DFT results

At the r2SCAN+rVV10 level, Cs2P3 (R-3c) shows a volume of 34.2 Å³ per atom. In experiments on Cs2P3 (Fmmm), the volume is 35.29 Å³/atom (diffraction).

According to PBE, rutile O2Sn (P = 4 GPa) has a mean electron mass of 0.20 electron masses. Experimentally, O2Sn (P42/mnm) at ambient pressure has an electron mass of 0.3 m_e (density-of-states).

According to AM05, beta-CSi (P = 5 GPa) has a volume of 10.1 Å³ per atom. When CSi (F-43m) at ambient pressure is measured, the volume is 10.35 Å³/atom (diffraction).

At the PBE level, fluorite-type H2Ti shows a density of states within about 0.4 eV of the Fermi level of 0.479 states/eV per atom.

At the PBE level, Al2C2Ca (P2/m) shows an energy of formation of 0.14 eV per atom.

At the PBEsol level, BMg2Ni3 (R-3m) shows a lowest optical phonon at the zone centre (negative if imaginary) of 125.5 cm⁻¹, a resistivity from phonons at 300 K (in the basal plane) of 41.79 μΩ cm, a resistivity from phonons at 300 K (along c) of 13.73 μΩ cm, an electron-phonon coupling constant λ of 0.416 and an electrons' mean free path at 300 K of 6.074 nm.

At the derived from HSE06, and from an estimate of Ce³⁺'s light (PBEsol ΔSCF and a learned potential's force constants, scaled to measurement) level, orthorhombic perovskite CaCsI3 shows a band gap less the estimated energy of Ce³⁺'s emission of 1.89 eV.

According to r2SCAN, InLu2 (P6_3/mmc) has a volume of 25.9 Å³ per atom.

At the LDA level, a sheet of SnSiCS (two layers, parallel, Sn over Sn) (remark: doubtful: the gap is so narrow that the bands may be crossed or inverted) shows a computed smallest direct gap of 0.433 eV.

At the PBEsol against the same mixture level, SrAg4As2 (R-3m) (compare: mixture) shows an energy in PBEsol above the mixture of its competing phases of 20 meV per atom.

According to HSE06, Bi2Cl2O4Si (C2/c) has a computed band gap of 3.94 eV.

At the PET-MAD, in a cluster expansion on structures that the potential relaxed and DFT didn't level, BaMg2PbSn (P4/nmm) (pair: Pb Sn) shows a disordering temperature by a learned potential's cluster expansion of 470 K, a temperature of full disorder by a learned potential's cluster expansion of 3390 K, a share of antisites at 1000 K by a learned potential's cluster expansion of 33.9 % and an ordering energy by a learned potential's cluster expansion of 11 meV per atom.